{"compound": "BVO₄", "space_group": "I4₁/amd", "method": "PET-OMAD-S (machine-learned potential)", "lowest optical phonon frequency at Γ (imaginary shown as negative) [cm⁻¹]": 161.9, "average linear CTE at 300 K [ppm/°C]": 3.964, "CTE perpendicular to c at 300 K [ppm/°C]": 4.572, "CTE ∥ c at 300 K [ppm/°C]": 2.749, "mean Gruneisen parameter ⟨γ⟩ (300 K)": 1.001, "constant-pressure heat capacity (Cp) at 300 K [J/(mol K)]": 89.58}
{"compound": "rhombohedral barium metatitanate (BaTiO3)", "method": "PET-OMAD-S (machine-learned potential)", "lowest optical phonon frequency at Γ (imaginary shown as negative) [cm⁻¹]": 164.3, "average linear CTE at 300 K [ppm/°C]": 8.010, "CTE perpendicular to c at 300 K [ppm/°C]": 9.416, "CTE ∥ c at 300 K [ppm/°C]": 5.198, "mean Gruneisen parameter ⟨γ⟩ (300 K)": 1.037, "constant-pressure heat capacity (Cp) at 300 K [J/(mol K)]": 102.50, "experiment": "BaTiO3 (P4mm): linear thermal expansion coefficient 6.2 10⁻⁶/K (single crystal, along c, 277 to 293 K); BaTiO3 (tetragonal perovskite, P4mm): linear thermal expansion coefficient 6.3 10⁻⁶/K (293 K, average over directions), Grüneisen parameter 1 (293 K); BaTiO3 (tetragonal, P4mm): linear thermal expansion coefficient 15.7 10⁻⁶/K (single crystal, in the basal plane, 293 K), heat capacity 102 J/(mol K)"}
{"compound": "RbSrMg₄", "space_group": "F-43m", "method": "DFT-r2SCAN", "lowest optical phonon frequency at Γ (imaginary shown as negative) [cm⁻¹]": 91.75, "average linear CTE at 300 K [ppm/°C]": 26.34, "mean Gruneisen parameter ⟨γ⟩ (300 K)": 1.374, "constant-pressure heat capacity (Cp) at 300 K [J/(mol K)]": 153.24, "S at 298.15 K [J/(mol K)]": 250.92}
{"compound": "Ga6PAs4Sb", "space_group": "Pmm2", "method": "PET-OMAD-S (machine-learned potential)", "lowest optical phonon frequency at Γ (imaginary shown as negative) [cm⁻¹]": 46.83, "average linear CTE at 300 K [ppm/°C]": 5.255, "mean Gruneisen parameter ⟨γ⟩ (300 K)": 0.593, "constant-pressure heat capacity (Cp) at 300 K [J/(mol K)]": 279.5, "S at 298.15 K [J/(mol K)]": 412.9}
{"compound": "wurtzite zinc monoselenide (ZnSe)", "space_group": "P6₃mc", "system": "pressurized to 2 GPa", "method": "DFT-PBEsol", "lowest optical phonon frequency at Γ (imaginary shown as negative) [cm⁻¹]": 45.78, "average linear CTE at 300 K [ppm/°C]": 5.393, "CTE perpendicular to c at 300 K [ppm/°C]": 5.531, "CTE ∥ c at 300 K [ppm/°C]": 5.117, "mean Gruneisen parameter ⟨γ⟩ (300 K)": 0.664, "constant-pressure heat capacity (Cp) at 300 K [J/(mol K)]": 47.24, "experiment": "ZnSe (F-43m) at ambient pressure: linear thermal expansion coefficient 7.7 10⁻⁶/K; ZnSe (cubic, F-43m) at ambient pressure: linear thermal expansion coefficient 7 10⁻⁶/K; ZnSe (sphalerite, F-43m) at ambient pressure: linear thermal expansion coefficient 7.1 10⁻⁶/K, heat capacity 49 J/(mol K); ZnSe (zincblende, F-43m) at ambient pressure: Grüneisen parameter 0 (low-temperature limit, from thermal expansion)"}
{"compound": "TiSiO₄ (titanium orthosilicate)", "space_group": "Cmmm", "method": "PET-OMAD-S (machine-learned potential)", "lowest optical phonon frequency at Γ (imaginary shown as negative) [cm⁻¹]": 141.7, "average linear CTE at 300 K [ppm/°C]": 5.364, "mean Gruneisen parameter ⟨γ⟩ (300 K)": 1.274, "constant-pressure heat capacity (Cp) at 300 K [J/(mol K)]": 101.40, "S at 298.15 K [J/(mol K)]": 75.90}
{"compound": "MoP₂ (molybdenum diphosphide)", "space_group": "C2/m", "method": "DFT-PBEsol", "lowest optical phonon frequency at Γ (imaginary shown as negative) [cm⁻¹]": 185.6, "average linear CTE at 300 K [ppm/°C]": 6.086, "mean Gruneisen parameter ⟨γ⟩ (300 K)": 1.424, "constant-pressure heat capacity (Cp) at 300 K [J/(mol K)]": 64.44, "S at 298.15 K [J/(mol K)]": 61.56}
{"compound": "Mg₂FeH₆ (dimagnesium iron hexahydride)", "space_group": "Fm-3m", "method": "DFT-PBEsol", "lowest optical phonon frequency at Γ (imaginary shown as negative) [cm⁻¹]": 222.1, "average linear CTE at 300 K [ppm/°C]": 17.71, "mean Gruneisen parameter ⟨γ⟩ (300 K)": 1.645, "constant-pressure heat capacity (Cp) at 300 K [J/(mol K)]": 107.55, "S at 298.15 K [J/(mol K)]": 89.109, "experiment": "linear thermal expansion coefficient 19.5 10⁻⁶/K (powder, 295 K, high-temperature X-ray diffraction)"}
{"compound": "BaCa₂Sb₂", "space_group": "P-3m1", "method": "DFT-PBEsol", "lowest optical phonon frequency at Γ (imaginary shown as negative) [cm⁻¹]": 71.57, "mean clamped-ion dielectric constant": 8.207, "average linear CTE at 300 K [ppm/°C]": 12.93, "mean Gruneisen parameter ⟨γ⟩ (300 K)": 1.137, "constant-pressure heat capacity (Cp) at 300 K [J/(mol K)]": 122.70, "S at 298.15 K [J/(mol K)]": 215.60}
{"compound": "Sr₂PtPd", "space_group": "Fm-3m", "method": "DFT-r2SCAN", "lowest optical phonon frequency at Γ (imaginary shown as negative) [cm⁻¹]": 57.84, "average linear CTE at 300 K [ppm/°C]": 17.11, "mean Gruneisen parameter ⟨γ⟩ (300 K)": 1.734, "constant-pressure heat capacity (Cp) at 300 K [J/(mol K)]": 101.24, "S at 298.15 K [J/(mol K)]": 198.68}
{"compound": "Al₄PAs₂Sb", "space_group": "I-4", "method": "DFT-r2SCAN", "lowest optical phonon frequency at Γ (imaginary shown as negative) [cm⁻¹]": 101.3, "average linear CTE at 300 K [ppm/°C]": 4.051, "mean Gruneisen parameter ⟨γ⟩ (300 K)": 0.583, "constant-pressure heat capacity (Cp) at 300 K [J/(mol K)]": 175.04, "S at 298.15 K [J/(mol K)]": 210.16}
{"compound": "Ti₂TaSb", "space_group": "P4/mmm", "method": "DFT-PBEsol", "lowest optical phonon frequency at Γ (imaginary shown as negative) [cm⁻¹]": 125.5, "average linear CTE at 300 K [ppm/°C]": 8.397, "CTE perpendicular to c at 300 K [ppm/°C]": 8.339, "CTE ∥ c at 300 K [ppm/°C]": 8.513, "mean Gruneisen parameter ⟨γ⟩ (300 K)": 1.657, "constant-pressure heat capacity (Cp) at 300 K [J/(mol K)]": 96.52}
{"compound": "ScTaO₄ (scandium orthotantalate)", "space_group": "P2₁/c", "method": "PET-OMAD-S (machine-learned potential)", "lowest optical phonon frequency at Γ (imaginary shown as negative) [cm⁻¹]": 78.35, "average linear CTE at 300 K [ppm/°C]": 4.335, "mean Gruneisen parameter ⟨γ⟩ (300 K)": 0.956, "constant-pressure heat capacity (Cp) at 300 K [J/(mol K)]": 114.96, "S at 298.15 K [J/(mol K)]": 114.18}
{"compound": "wurtzite AlAs", "space_group": "P63mc", "method": "DFT-r2SCAN", "lowest optical phonon frequency at Γ (imaginary shown as negative) [cm⁻¹]": 76.61, "average linear CTE at 300 K [ppm/°C]": 4.146, "CTE perpendicular to c at 300 K [ppm/°C]": 4.174, "CTE ∥ c at 300 K [ppm/°C]": 4.092, "mean Gruneisen parameter ⟨γ⟩ (300 K)": 0.596, "constant-pressure heat capacity (Cp) at 300 K [J/(mol K)]": 44.00, "experiment": "AlAs (F-43m): linear thermal expansion coefficient 5.2 10⁻⁶/K (300 K), Grüneisen parameter 0.66 (high-temperature value, thermal expansion), heat capacity 45.8 J/(mol K) (300 K)"}
{"compound": "CuSn₂", "space_group": "Fm-3m", "method": "DFT-r2SCAN", "lowest optical phonon frequency at Γ (imaginary shown as negative) [cm⁻¹]": 111.9, "average linear CTE at 300 K [ppm/°C]": 18.75, "mean Gruneisen parameter ⟨γ⟩ (300 K)": 2.198, "constant-pressure heat capacity (Cp) at 300 K [J/(mol K)]": 76.71, "S at 298.15 K [J/(mol K)]": 135.45}
{"compound": "cubic caesium potassium antimonide (CsK2Sb)", "method": "DFT-r2SCAN", "lowest optical phonon frequency at Γ (imaginary shown as negative) [cm⁻¹]": 52.62, "average linear CTE at 300 K [ppm/°C]": 39.54, "mean Gruneisen parameter ⟨γ⟩ (300 K)": 1.719, "constant-pressure heat capacity (Cp) at 300 K [J/(mol K)]": 104.48, "S at 298.15 K [J/(mol K)]": 212.12}